{"compound": "Al7BN8", "space_group": "Cm", "method": "r²SCAN", "ε(0)": 9}
{"compound": "BaSi6N8O", "space_group": "Imm2", "system": "at 3 GPa", "method": "r²SCAN", "ε(0)": 11}
{"compound": "CdLaLuSiO6", "space_group": "R3", "system": "on the lattice of MgLaLuSiO6", "method": "r²SCAN", "ε(0)": 16}
{"compound": "LaY7O12", "space_group": "C2/c", "method": "r²SCAN", "ε(0)": 14}
{"compound": "ZrTiS6", "space_group": "Pm", "method": "r2SCAN and r2SCAN+rVV10", "ε(0)": 12}
{"compound": "CsPdO6Br", "space_group": "P312", "method": "LDA", "ε(0)": 9}
{"compound": "CuMnInTe3", "space_group": "Cm", "method": "r2SCAN+rVV10 and PBEsol+U", "ε(0)": 13}
{"compound": "CuZnF5", "space_group": "P21/c", "method": "r2SCAN and HSE06", "ε(0)": 9}
{"compound": "Zn2SiS4", "space_group": "Fd-3m", "method": "PBEsol", "remark": "doubtful", "ε(0)": 19}
{"compound": "KTiO(AsO4)", "space_group": "Pna21", "method": "B3LYP", "ε(0)": 15, "experiment": "static permittivity = 18"}
{"compound": "InPOTeSe2", "space_group": "P1", "method": "r²SCAN", "ε(0)": 9}
{"compound": "La2Te2HF", "space_group": "P-6m2", "method": "PBEsol", "ε(0)": 17}
{"compound": "CaTa4O11", "space_group": "P6322", "method": "r2SCAN+D4", "ε(0)": 37, "experiment": "static permittivity = 30 (in the basal plane, LCR meter)"}
{"compound": "Cd2HgBeS4", "space_group": "Pmm2", "method": "PBEsol", "remark": "doubtful", "ε(0)": 12}
{"compound": "monoclinic Cu2SiS3", "system": "+3% biaxial strain in the (001) plane", "method": "PBEsol", "remark": "doubtful", "ε(0)": 11}
{"compound": "DyMoO4Cl", "space_group": "C2/m", "method": "r²SCAN", "ε(0)": 9}
{"compound": "ThHf2O6", "space_group": "P21/c", "method": "HSE06", "ε(0)": 37}
{"compound": "ZnCo3F8", "space_group": "C222", "method": "r2SCAN+U and HSE06", "ε(0)": 5}
{"compound": "Na2GeO3", "space_group": "Cmc21", "method": "r²SCAN", "ε(0)": 6}
{"compound": "CdZnSi2P4", "space_group": "I-4", "method": "PBEsol", "ε(0)": 13}
{"compound": "Mg2SnCdS4", "space_group": "C2/m", "method": "PBEsol", "ε(0)": 37}
{"compound": "Ca2LaTaO6", "space_group": "Pc", "method": "r²SCAN", "ε(0)": 28, "experiment": "Ca2LaTaO6 (P21/c): static permittivity = 23 (ceramic, at microwave frequency)"}
{"compound": "AgAu2TlTiS4", "space_group": "P-42m", "method": "PBEsol", "ε(0)": 11}
{"compound": "In2Al2P3As", "space_group": "R3m", "system": "-1% uniaxial strain along [0001]", "method": "PBEsol", "remark": "doubtful", "ε(0)": 13}